Calculated properties

Calculations on Cu2Ag5 (space group I4/mmm) with r2SCAN yield an energy above the ground-state hull of 72 meV/atom, an atomisation energy per atom of 3.09 eV atom⁻¹, a N(E_F) of 0.27 per eV per atom, a Sommerfeld parameter γ from the bare DOS at E_F of 4.48 mJ/(mol K²) and a crystallographic density D_x of 10.11 g cm⁻³.
With r2SCAN, we obtain for La3Ir2Pt2Ge4 (space group Immm) an energy above the ground-state hull of 0.0 meV/atom, an atomisation energy per atom of 5.88 eV atom⁻¹, a N(E_F) of 0.55 per eV per atom, a Sommerfeld parameter γ from the bare DOS at E_F of 14.3 mJ/(mol K²), a crystallographic density D_x of 10.74 g cm⁻³ and a formation energy with SOC of -1.061 eV atom⁻¹.
With r2SCAN, we obtain for YCoAg (space group Cmcm) an energy above the ground-state hull of 76 meV/atom, an atomisation energy per atom of 4.07 eV atom⁻¹, a N(E_F) of 0.60 per eV per atom, a Sommerfeld parameter γ from the bare DOS at E_F of 4.26 mJ/(mol K²) and a crystallographic density D_x of 7.20 g cm⁻³.
Calculations on Zr2MnCu (space group P4/mmm) with r2SCAN yield an energy above the ground-state hull of 69 meV/atom, an atomisation energy per atom of 4.71 eV atom⁻¹, a N(E_F) of 0.71 per eV per atom, a Sommerfeld parameter γ from the bare DOS at E_F of 6.72 mJ/(mol K²) and a crystallographic density D_x of 6.89 g cm⁻³.
With r2SCAN, we obtain for Rh2PtGa3 (space group P-3m1) an energy above the ground-state hull of 101 meV/atom, an atomisation energy per atom of 4.80 eV atom⁻¹, a N(E_F) of 0.70 per eV per atom, a Sommerfeld parameter γ from the bare DOS at E_F of 9.84 mJ/(mol K²), a crystallographic density D_x of 12.07 g cm⁻³ and a formation energy with SOC of -0.606 eV atom⁻¹.
Calculations on TaFe2Ir (space group P4/mmm) with r2SCAN yield an energy above the ground-state hull of 101 meV/atom, an atomisation energy per atom of 6.33 eV atom⁻¹, a N(E_F) of 0.59 per eV per atom, a Sommerfeld parameter γ from the bare DOS at E_F of 5.60 mJ/(mol K²), a crystallographic density D_x of 14.76 g cm⁻³ and a formation energy with SOC of -0.231 eV atom⁻¹.
With r2SCAN, we obtain for La2Y2Au3 (space group I213) an energy above the ground-state hull of 87 meV/atom, an atomisation energy per atom of 4.50 eV atom⁻¹, a N(E_F) of 0.99 per eV per atom, a Sommerfeld parameter γ from the bare DOS at E_F of 16.38 mJ/(mol K²), a crystallographic density D_x of 9.18 g cm⁻³ and a formation energy with SOC of -0.768 eV atom⁻¹.
Experiment gives Ce3Sn (Pm-3m) a Sommerfeld coefficient of 664 mJ/(mol K²) (the magnetic part of C/T, at 0.4 K, from the heat capacity, on a polycrystal). Calculations on Ce3Sn (space group Pm-3m) with r2SCAN yield an energy above the ground-state hull of 0.0 meV/atom, an atomisation energy per atom of 4.32 eV atom⁻¹, a N(E_F) of 1.44 per eV per atom, a Sommerfeld parameter γ from the bare DOS at E_F of 13.56 mJ/(mol K²), a crystallographic density D_x of 7.73 g cm⁻³ and a formation energy with SOC of -0.516 eV atom⁻¹.